At the DFT (r2SCAN) level, vacancy-ordered double perovskite rubidium hexachloroplatinate shows a calculated smallest direct gap of 2.113 eV.
According to PBEsol0, RbCl in Pm-3m has a calculated smallest direct gap of 7.162 eV. In experiments on RbCl (rock salt, Fm-3m), the band gap is 8.5 eV (mostly low-temperature values).
At the hybrid DFT (HSE06) level, 2H-tin disulfide shows a calculated smallest direct gap of 2.652 eV. Experimentally, it has a smallest direct gap of 2.88 eV (CdI2 type, single crystal, forbidden direct transitions, optical absorption).
At the HSE06@PBE level, wurtzite cadmium telluride shows a calculated smallest direct gap of 1.375 eV. When CdTe (wurtzite, P63mc) is measured, the band gap is 1.53 eV (nanostructure, micro-photoluminescence).
At the DFT-PBEsol level, tetragonal B<sub>3</sub>N<sub>2</sub>As in #119 ((001) plane strained biaxially by +1.6%) shows a calculated smallest direct gap of 1.007 eV.
According to DFT-PBE, cubic boron arsenide has a calculated smallest direct gap of 3.291 eV. Measurements on it find a smallest direct gap of 4.12 eV (zinc blende, 300 K, spectroscopic ellipsometry).
According to HSE06@PBE, tetragonal zirconia (+2% strain applied along the [110] axis) has a calculated smallest direct gap of 6.020 eV. Experiment gives ZrO2 (tetragonal, P42/nmc) a smallest direct gap of 5.87 eV (film, nanostructure, 5 nm layers in Al2O3 nanolaminate, Al2O3 absorption subtracted, optical transmission and reflection).
According to hybrid DFT (HSE06), wurtzite boron phosphide ((11-20) plane strained biaxially by -1.2%) has a calculated smallest direct gap of 3.453 eV. Experiment gives BP (F-43m) a smallest direct gap of 4.25 eV (film, photo- and electroreflectance).
At the DFT (LDA) level, CuCl in F-43m (on the lattice of CuBr) shows a calculated smallest direct gap of 0.303 eV. Experimentally, unstrained CuCl (zincblende, F-43m) has a band gap of 3.42 eV (4 K, exciton absorption series).
According to HSE06@PBE, trigonal BAlPSb in #156 has a calculated smallest direct gap of 1.852 eV.
At the PBE0@PBE level, ZrSiC2 in R3m shows a calculated smallest direct gap of 2.467 eV.
At the PBE0@PBE level, the (001) surface of orthorhombic BaBr2 in Pnma (4.9 Å film) shows a calculated smallest direct gap of 7.037 eV.